Q: What does r2SCAN+U give for K6Co2O7 [P21/c]?
A: The cell volume per atom is 18.1 A^3/atom.

Q: What does r2SCAN+rVV10 give for high-pressure monoclinic NbS$_3$?
A: The cell volume per atom is 18.9 A^3/atom.

Q: What does r2SCAN+D3(BJ) give for SrMgBiI [R$\bar{3}$m, rhombohedral]?
A: The cell volume per atom is 36.8 A^3/atom.

Task: estimate the r²SCAN result for Mg$_2$BiH [Pnma, orthorhombic].
Answer: cell volume per atom 20.1 A^3/atom

Q: What does MACE-MPA-0 (machine-learned potential) give for Ru$_2$BC [P$\bar{6}$m2, hexagonal] (2/2 superlattice)?
A: The cell volume per atom is 9.9 A^3/atom.

Q: What does r2SCAN+rVV10 give for C$_{14}$H$_{24}$CoN$_2$O$_{15}$P$_4$ [C2/c, monoclinic]?
A: The cell volume per atom is 9.3 A^3/atom.
Measurements on C14H24CoN2O15P4 (C2/c) find a volume of 9.67 Å³/atom (293 K, diffraction).

Task: estimate the GGA-PBEsol result for Ca$_3$Al$_4$Sn$_2$ [P$\bar{6}$2m, hexagonal].
Answer: cell volume per atom 23.2 A^3/atom

Task: estimate the PET-OMat-S (machine-learned potential) result for MnGa2Al6 [P-62m].
Answer: cell volume per atom 16.0 A^3/atom

Q: What does r²SCAN give for TlPbAlF$_6$ [Imma, orthorhombic]?
A: The cell volume per atom is 16.1 A^3/atom.

Task: estimate the r2SCAN+rVV10 result for C$_{14}$H$_{11}$N$_3$O$_2$ [P$\bar{1}$, triclinic].
Answer: cell volume per atom 9.8 A^3/atom

Task: estimate the r²SCAN result for Ti$_7$Sn$_4$ [R$\bar{3}$m, rhombohedral].
Answer: cell volume per atom 18.9 A^3/atom

Task: estimate the GGA-PBEsol result for TaMoSi [Pnma, orthorhombic].
Answer: cell volume per atom 15.1 A^3/atom

Task: estimate the r²SCAN result for Pt$_2$VNiGe$_2$ [P$\bar{4}$m2, tetragonal] (remark: doubtful).
Answer: cell volume per atom 14.9 A^3/atom

Q: What does r²SCAN give for Sr$_3$Al$_2$O$_6$ [I4/mmm, tetragonal]?
A: The cell volume per atom is 12.9 A^3/atom.

Task: estimate the r2SCAN+rVV10 result for C$_{12}$H$_{24}$CuN$_{10}$O$_8$ [P$\bar{1}$, triclinic].
Answer: cell volume per atom 8.8 A^3/atom

Q: What does LDA give for ZrNbGaC [P-6m2]?
A: The cell volume per atom is 14.8 A^3/atom.

Q: What does r2SCAN+rVV10 give for BiSc$_3$Te$_2$ [R$\bar{3}$m, rhombohedral]?
A: The cell volume per atom is 25.9 A^3/atom.

Q: What does GGA-PBEsol give for Ba$_2$SrCaS$_4$ [P$\bar{1}$, triclinic]?
A: The cell volume per atom is 28.2 A^3/atom.

Task: estimate the r²SCAN result for SrZn$_4$Si$_2$ [Cmmm, orthorhombic].
Answer: cell volume per atom 17.7 A^3/atom

Q: What does GGA-PBEsol give for ScZrN [P3m1, trigonal]?
A: The cell volume per atom is 15.8 A^3/atom.

Q: What does r²SCAN give for Zr$_2$Ag$_2$Zn$_{15}$ [R$\bar{3}$m, rhombohedral]?
A: The cell volume per atom is 15.0 A^3/atom.

Task: estimate the r²SCAN result for CeOs$_2$ [Fd$\bar{3}$m, cubic].
Answer: cell volume per atom 18.2 A^3/atom

Task: estimate the HSE06 result for ordered In$_{1.5}$Al$_{0.5}$O$_3$ [Ia$\bar{3}$, cubic].
Answer: cell volume per atom 11.9 A^3/atom

Task: estimate the GGA-PBEsol result for Rb$_3$AgNa$_2$Li$_2$Te$_4$ [Fmm2, orthorhombic].
Answer: cell volume per atom 32.2 A^3/atom

Task: estimate the GGA-PBEsol result for CoPt$_5$ [P4/mmm, tetragonal].
Answer: cell volume per atom 14.4 A^3/atom

Task: estimate the HSE06 result for Na$_2$WO$_3$(TeO$_3$) [P2$_1$3, cubic].
Answer: cell volume per atom 15.1 A^3/atom

Q: What does HSE06 give for ScAl$_4$AgSe$_8$ [R3m, rhombohedral]?
A: The cell volume per atom is 22.6 A^3/atom.

Q: What does r²SCAN give for RuAl$_6$Ge$_2$ [P$\bar{6}$2m, hexagonal]?
A: The cell volume per atom is 16.4 A^3/atom.

Task: estimate the r²SCAN result for CaIrAl$_2$ [Cmcm, orthorhombic].
Answer: cell volume per atom 20.1 A^3/atom

Q: What does r²SCAN give for VFe14Ge [Cmmm]?
A: The cell volume per atom is 11.9 A^3/atom.

Q: What does r²SCAN give for Ba$_4$Pd$_3$Cu [Pmm2, orthorhombic]?
A: The cell volume per atom is 31.1 A^3/atom.

Task: estimate the PET-OMat-S (machine-learned potential) result for zinc-blende HgTe.
Answer: cell volume per atom 37.1 A^3/atom
When it is measured, the volume is 33.70 Å³/atom (diffraction).